Task: estimate the r2SCAN meta-GGA result for LiV3Os4 (Im-3m).
Answer: magnetization M 0.0 μB per atom

Q: What does r2SCAN meta-GGA give for CuGa2 (Fm-3m)?
A: The bulk modulus K is 92 GPa.

Task: estimate the r2SCAN meta-GGA result for wurtzite-stannite Cu2CdSiSe4.
Answer: crystal density 5.40 g/cm³, energy relative to competing phases -3 meV per atom and E_coh per atom 3.43 eV/atom

Q: What does GFN1-xTB (tight binding) give for rock-salt PbSe (Fm-3m) (-1.5% biaxial strain in the (111) plane)?
A: The ΔE vs. the undeformed cell is 3.084 meV per atom and the mean biaxial stress (tension positive) is -1.219 GPa.

Task: estimate the PBE+D3 result for a neutral Cd vacancy (site 2 of 6) in Cd6SSe5 (P3m1) (relative to the pure elements, supercell of 36 atoms) (remark: doubtful: it includes the strain energy of another functional's geometry).
Answer: defect formation energy 3.1 eV

Q: What does revPBE give for CsN2 (I4/mmm)?
A: The formation energy is -0.3 eV/atom.

Task: estimate the HSE06@PBE result for BAs (F-43m) (on the lattice of BP).
Answer: calculated energy gap 1.7 eV
When unstrained BAs (cubic (zinc blende), F-43m) is measured, the band gap is 1.82 eV (single crystal, 300 K, UV-visible absorption).

Q: What does r²SCAN+rVV10 give for ordered Sn0.5Ge0.5O (Pmma)?
A: The calculated direct band gap is 0.44 eV.